Simulation summary

When triclinic C7H5Br2NO2 (space group P-1) (-1% uniaxial strain along [010]) is calculated with r2SCAN+D3(BJ), the atomic volume is 12.0 Å³ per atom. Experimentally, unstrained C7H5Br2NO2 (P-1) has a volume of 12.35 Å³/atom (293 K, diffraction).
We ran DD-RSH-CAM on a substitutional Al impurity at the Si site (Al_{Si}) in 8H-carborundum (site 2b at 1/3 2/3 0.75) (remark: further charges may be stable) and found that its free-to-bound emission linewidth at 300 K (electron capture in charge state 0) is 0.43 eV.
We ran r2SCAN on TaIn2O4 (space group Imma) and found that its atomic volume is 15.9 Å³ per atom.
We ran r2SCAN+rVV10 on BaSr2Al2P4 (space group C2/m) and found that its average Ba Bader charge is 1.34 e, its average Sr Bader charge is 1.45 e, its average Al Bader charge is 2.10 e and its average P Bader charge is -2.11 e.
We ran r2SCAN on tetragonal Ta2Nb8O7 (space group P4/mmm) and found that its calculated density is 8.92 g/cm3, its E_hull (compound itself excluded from the hull) is 34 meV per atom, its E_coh is 6.93 eV per atom and its DOS(EF) is 0.40 per eV per atom.
We ran PBEsol on orthorhombic Hf3ScGe4Sb4 (space group Pmm2) and found that its atomic volume is 20.3 Å³ per atom.
When Ba3Ti20O40 (space group C2/m) is calculated with r2SCAN+U, the calculated band gap is 0.71 eV.
We ran r2SCAN on triclinic copper(II) hexafluorozirconate (CuZrF6) (space group P-1) and found that its stiffness coefficient c44 is 27.5 GPa, its stiffness coefficient c55 is 27.5 GPa, its stiffness coefficient c66 is 20.6 GPa, its stiffness coefficient c14 is 14.8 GPa, its stiffness coefficient c15 is 2.5 GPa and its stiffness coefficient c16 is 3.8 GPa.
We ran r2SCAN on hexagonal TbCuAl (space group P-62m) (remark: metallic, and in good metals electrons carry most of the heat) and found that its bulk-to-shear modulus ratio is 2.06, its longitudinal speed of sound is 4.47 km/s, its speed of sound (transverse waves) is 2.43 km/s, its Debye sound velocity vD is 2.71 km/s, its Debye temperature is 302 K and its amorphous limit of the lattice thermal conductivity is 0.73 W/mK.
When SrRh2B2N (space group I4/mmm) is calculated with r2SCAN, the average Sr Bader charge is 1.45 e, the average Rh Bader charge is -0.45 e, the average B Bader charge is 0.82 e and the average N Bader charge is -2.20 e.
We ran r2SCAN on tetragonal Sc2IrPd (space group P4/mmm) and found that its occupation n_3d per Sc atom is 1.8, its mean energy of the filled scandium 3d states measured from the Fermi level is -2.94 eV, its occupation n_5d per Ir atom is 8.1, its mean energy of the filled iridium 5d states measured from the Fermi level is -3.30 eV, its occupation n_4d per Pd atom is 9.3 and its mean energy of the filled palladium 4d states measured from the Fermi level is -3.71 eV.
We ran r2SCAN+rVV10 on monoclinic LaAuBi (space group C2/m) and found that its E_form is -0.87 eV per atom.
When orthorhombic Sr2PdAu3 (space group Pmm2) is calculated with r2SCAN, the occupation n_4d per Pd atom is 9.6, the mean energy of the filled palladium 4d states measured from the Fermi level is -2.24 eV, the occupation n_5d per Au atom is 9.8 and the mean energy of the filled gold 5d states measured from the Fermi level is -4.39 eV.
When 1T-titanium(IV) telluride (space group P-3m1) is calculated with r2SCAN, the spin polarization of the current (negative for minority spin) is 0.00 %, the minimum plasma energy ħω_p over all directions is 2.15 eV, the highest Drude plasma frequency along any direction is 3.56 eV, the bulk resistivity times mean free path, ρ0λ is 25.0 10⁻¹⁶ Ω m², the ρλ along the best axis is 19.7 10⁻¹⁶ Ω m² and the highest ρλ among the transport axes is 55.2 10⁻¹⁶ Ω m².
When rhombohedral MgCdO2 (space group R-3m) is calculated with r2SCAN, the high-frequency dielectric constant ε∞ is 4.18, the ionic part of the relative permittivity is 10.2, the RI is 2.04, the n_max − n_min is 0.035, the sub-bandgap reflectance is 0.118 and the electronic polarizability αe is 5.49 Å³ per formula unit.
We ran HSE06 on triclinic VN3S2Cl2 (space group P-1) and found that its calculated band gap is 1.57 eV.
When monoclinic Ag3P11 (space group Cm) (at 4.5 GPa) is calculated with HSEsol, the calculated smallest valence-to-conduction band gap at the same k-point is 1.832 eV.
When tetragonal Mg4Ag4Zn3 (space group I4/mmm) is calculated with r2SCAN, the volume-normalized absorption cross section of a small nanosphere in water (400–700 nm) is 13 μm²/μm³ and the volume-normalized absorption cross section of a small nanosphere in water (700–1350 nm) is 2.8 μm²/μm³.
We ran r2SCAN+rVV10 on triclinic C6H6I2N2O (space group P-1) and found that its bulk-to-shear modulus ratio is 2.00, its longitudinal speed of sound is 3.00 km/s, its speed of sound (transverse waves) is 1.64 km/s, its Debye sound velocity vD is 1.83 km/s, its Debye temperature is 232 K and its amorphous limit of the lattice thermal conductivity is 0.63 W/mK.
We ran r2SCAN on cubic Ra2YPtO6 (space group Fm-3m) and found that its E_form is -2.44 eV per atom.
When Y3MgAl8 (space group R3m) is calculated with r2SCAN, the stiffness coefficient c11 is 138 GPa, the stiffness coefficient c12 is 53.2 GPa, the stiffness coefficient c13 is 48.8 GPa, the stiffness coefficient c33 is 151 GPa, the stiffness coefficient c44 is 45.3 GPa and the stiffness coefficient c14 is 14.3 GPa.
We ran r2SCAN+rVV10 on amorphous La60Zr40 oxynitride with 5% N (remark: a learned potential made the glass) and found that its isochoric specific heat capacity from harmonic phonons at 100 K is 0.174 J/g·K, its isochoric specific heat capacity from harmonic phonons at 150 K is 0.252 J/g·K, its isochoric specific heat capacity from harmonic phonons at 200 K is 0.307 J/g·K, its isochoric specific heat capacity from harmonic phonons at 250 K is 0.345 J/g·K, its isochoric specific heat capacity from harmonic phonons at 300 K is 0.371 J/g·K and its isochoric specific heat capacity from harmonic phonons at 400 K is 0.402 J/g·K.
We ran r2SCAN+rVV10 on monoclinic AuIn6Bi2 (space group P2/m) and found that its E_form is -0.04 eV per atom.
When LiAsF6 (space group R-3) (at 300 K) is calculated with r2SCAN, the Λ_median of heat-carrying phonons is 8.6 nm, the median speed of heat-carrying phonons is 2.0 km/s and the median τ of heat-carrying phonons is 4.3 ps.
We ran r2SCAN+rVV10 shifted to the HSE06 gap on La4AuO4I3 (space group Amm2) and found that its na(589 nm) is 2.51, its b-axis refractive index at 589 nm is 2.51 and its refractive index at 589 nm for light polarized along c is 2.43.
When hexagonal Zr4Al3 (space group P6/mmm) is calculated with r2SCAN, the occupation n_4d per Zr atom is 3.1, the mean energy of the filled zirconium 4d states measured from the Fermi level is -1.42 eV, the occupation n_3p per Al atom is 2.4 and the mean energy of the filled aluminum 3p states measured from the Fermi level is -2.81 eV.
We ran r2SCAN+rVV10 on triclinic CaSn2S5 (space group P-1) and found that its energy separation between the two highest valence bands is 0.05 eV.
We ran r2SCAN on Pt9Zn2Sn (space group P4/mmm) and found that its Pt 5d partial density of states at the Fermi level per eV per Pt atom is 0.79, its Zn 3d partial density of states at the Fermi level per eV per Zn atom is 0.015, its Sn 5s partial density of states at the Fermi level per eV per Sn atom is 0.15 and its Sn 5p partial density of states at the Fermi level per eV per Sn atom is 0.17.
We ran r2SCAN on MnNiAl2 (space group Pmma) and found that its calculated density is 5.45 g/cm3, its E_hull (compound itself excluded from the hull) is 37 meV per atom, its E_coh is 4.23 eV per atom and its DOS(EF) is 0.39 per eV per atom.
We ran HSE06+BSE on rhombohedral RbYSe2 (space group R-3m) and found that its lowest direct exciton binding energy is 0.475 eV, its energy of the lowest optically active exciton is 3.125 eV and its n(589 nm) with excitonic effects is 2.587.
We ran r2SCAN+rVV10 with HSE06 band edges on F-43m NiMnSb(100) on F-43m BP(110) (remark: this method failed a lab check: a barrier's change between two metals on one substrate) and found that its Ec − EF at the interface is 1.40 eV and its EF − Ev at the interface is 0.55 eV.
We ran HSE06 on La(SeO3)F (space group P21/c) and found that its calculated min. direct gap is 5.46 eV and its calculated fundamental gap including spin–orbit effects is 5.39 eV.